* RbSb2F7 (P21/c): r2SCAN+rVV10 shifted to the HSE06 gap onset of direct absorption at 1 per μm 5.78 eV, theoretical onset above band gap 0.11 eV, onset of direct absorption at 10 per μm 6.22 eV, direct absorption at 589 nm 0.00 per μm, efficiency of an ideal solar cell 0.5 μm thick by direct absorption 0.0 %
* LuMoO4 (P-1): r2SCAN with independent particles and HSE06's gap, where absorption reaches 1 per μm (remark: by direct transitions alone, 0.09 eV above the indirect gap) photon energy at which absorption reaches 1 per μm 2.05 eV
* CeCuSe2 (P21/c): DFT-r2SCAN energy above hull 0.0 meV/atom, cohesive energy 4.71 eV/atom, density 6.57 g/cm³
* BaLa2PtO5 (P4/mbm), (101) surface plane, top layer La, then 2 O, from the bulk band edges: DFT-HSE06 surface electron affinity 0.8 eV
* orthorhombic barium orthosilicate: DFT-HSE06 complexity factor of the electrons in HSE06 1, electron mass in HSE06, in the lightest direction 0.59 mₑ, electron mass in HSE06, in the heaviest direction 1.01 mₑ, least vertical distance from the electrons' band to the next, near its edge, in HSE06 0.09 eV, assured complexity factor of the electrons in HSE06 1, assured density-of-states mass of the electrons in HSE06 0.73 mₑ
* amorphous Pr0.6La0.4O1.09N0.27/4H-SiC interface: DFT-r2SCAN (remark: a learned potential made the glass) insulator density 6.078 g/cm³, insulator's optical permittivity 4.829
* C5H6Br2S5 (P-1): r2SCAN+rVV10 volume 16 Å³ per atom [expt.: volume 15.77 Å³/atom (150 K, diffraction)]
* BaAsH (P21/m): r2SCAN+rVV10 nearest neighbours (As–H) 1.54 Å, nearest neighbours (Ba–H) 2.88 Å